Within r2SCAN+rVV10, Y$_6$SnSi$_2$Te$_3$ (C2/m, no. 12) is found to have a (ρλ)_max (worst transport axis) of 91.7 ×10⁻¹⁶ Ω m².
Rb2MgTe2 (Ibam) was studied in r2SCAN meta-GGA, where its enthalpy of formation equals -1.26 eV atom⁻¹.
ScMnTlBr6 (No. 163) was studied in r2SCAN+U+rVV10, where its density of states effective mass for electrons equals 6.6 m0, its effective density of states at the conduction band edge at 300 K equals 4.2e+20 cm⁻³, its energy separation to the next conduction band of the same spin equals 0.01 eV, its hole effective mass equals 1.9 m0, its valence-band density-of-states effective mass equals 2.4 m0 and its N$_v$ at 300 K equals 9.6e+19 cm⁻³.
When LiMgP (F-43m) is measured, the band gap is 2.3 eV (cubic MgAgAs type (C1b, half-Heusler), powder, 300 K, UV-Vis diffuse reflectance). half-Heusler LiMgP (F-43m) was studied in HSE06 hybrid DFT, where its calculated electronic band gap equals 2.16 eV.
Within r2SCAN meta-GGA, V2Pd3Pt4 (C2/m) is found to have a DOS(E$_F$) of 0.85 per eV per atom.
Within r2SCAN meta-GGA, intermetallic Y$_{12}$Co$_5$Bi (Immm, no. 71) (remark: the magnetic order is undecided) is found to have a maximum local magnetic moment of 1.52 Bohr magnetons, a spontaneous magnetization of 0.00 T, a magnitude of the spin polarization at the Fermi level of 0.00 % and an energy of the lowest non-ferromagnetic order relative to the ferromagnetic state of -9 meV per magnetic atom.
Within r2SCAN meta-GGA, Y$_3$GaS$_2$ (yttrium gallium sulfide) (Immm, no. 71) is found to have a partial DOS of Y 4d states at E$_F$ per eV and Y atom of 0.25, a partial DOS of Ga 4s states at E$_F$ per eV and Ga atom of 0.002, a partial DOS of Ga 4p states at E$_F$ per eV and Ga atom of 0.21 and a partial DOS of S 3p states at E$_F$ per eV and S atom of 0.031.
N on As's site next to Te on As's site in zinc-blende GaAs (F-43m) was studied in HSE06 hybrid DFT, where its E$_b$ (isolated defects minus complex) for N$_{As}^{0}$ + Te$_{As}^{+}$ → (N$_{As}$-Te$_{As}$)$^{+}$ equals 0.07 eV.
A free-standing 2D crystal of SbSeCl (C2/m, no. 12) (1-layer slab) was studied in PET-MAD-S 1.6+D3(BJ) (machine-learned potential), where its energy of cleavage equals 0.28 J/m2.
Within DFT-LDA, intermetallic Ba$_2$Pt$_3$ (P$\bar{3}$m1, no. 164) is found to have a density of states within about 0.4 eV of the Fermi energy of 0.724 states/eV per atom.
Within r2SCAN+rVV10, FeNi(100) (P4/mmm) deposited on GaN(110) (F$\bar{4}$3m) (remark: this method failed a lab check: work of separation) is found to have a work of interfacial separation of 2.48 J/m2.
Within r2SCAN meta-GGA, K$_3$ScCr$_2$Se$_6$ (potassium scandium chromium selenide) (C2/m, no. 12) is found to have an opposite-spin valence band edge below the VBM of 0.10 eV and an absolute difference between majority- and minority-spin CBM energies of 0.51 eV.
AgAlO2 (P63/mmc) was studied in r2SCAN meta-GGA, where its vibrational free energy F$_{vib}$ at T = 50 K equals 73 meV atom⁻¹, its vibrational free energy F$_{vib}$ at T = 100 K equals 71 meV atom⁻¹, its vibrational free energy F$_{vib}$ at T = 200 K equals 63 meV atom⁻¹, its vibrational free energy F$_{vib}$ at T = 298 K equals 48 meV atom⁻¹, its vibrational free energy F$_{vib}$ at T = 600 K equals -31 meV atom⁻¹ and its vibrational free energy F$_{vib}$ at T = 1000 K equals -192 meV atom⁻¹.
Within r2SCAN meta-GGA, RbC$_3$O$_3$N$_7$ (Pca2$_1$, no. 29) is found to have a mean Rb Bader volume of 26.9 Å3, a mean C Bader volume of 7.2 Å3, a mean O Bader volume of 14.9 Å3 and a mean N Bader volume of 13.7 Å3.
Within DFT (PBEsol), TiTaMn4 (P-3m1) is found to have a lowest zone-center optical phonon frequency (negative if imaginary) of 97.81 cm⁻¹.
Within r2SCAN meta-GGA, intermetallic TaPd (P4/nmm, no. 129) is found to have a d$_{NN}$(Ta–Pd) of 2.69 Å.
intermetallic La$_2$Au$_4$Ga$_3$Al (P$\bar{4}$m2, no. 115) was studied in r2SCAN meta-GGA, where its DOS(E$_F$) equals 0.53 per eV per atom.
Ag$_2$CuInSe$_4$ (silver copper indium selenide) (I$\bar{4}$2m, no. 121) was studied in r2SCAN meta-GGA, where its mean Ag Bader volume equals 21.5 Å3, its mean Cu Bader volume equals 14.0 Å3, its mean In Bader volume equals 18.8 Å3 and its mean Se Bader volume equals 26.9 Å3.
Within r2SCAN+rVV10, C$_4$H$_5$F$_2$NO$_2$ (P2$_1$/c, no. 14) is found to have an E$_{hull}$ of 249 meV atom⁻¹, a cohesive energy E$_c$ of 4.64 eV atom⁻¹ and a crystallographic density D$_x$ of 1.87 g/cm³.
Within r2SCAN meta-GGA, Ga5Al3Sb4As4 (Amm2) (-3% uniaxial strain along [100]) is found to have a longest Sb–neighbour distance in the first coordination sphere of 2.635 Å and a mean lateral strain ε$_{lat}$ of 0.673 %.
The Cd_Sc defect in monoclinic LaScTl2Se4 (P2/m) (1 out of 4) was studied in r2SCAN+SOC (remark: doubtful: it includes the strain energy of another functional's geometry), where its substitution energy equals 3.97 eV.
Ba$_2$ScO$_3$ (barium scandium oxide) (Immm, no. 71) (+0.75% strain applied along the [001] axis) was studied in DFT (PBEsol) (remark: without LO-TO splitting), where its maximum zone-center phonon frequency (no LO-TO splitting) equals 451 cm⁻¹.
ScCo$_2$H (scandium cobalt hydride) (C2/m, no. 12) was studied in r2SCAN meta-GGA, where its calculated electronic band gap equals 0.00 eV.
Within r2SCAN meta-GGA, CaBiO3 (R3) is found to have a compression modulus of 104 GPa.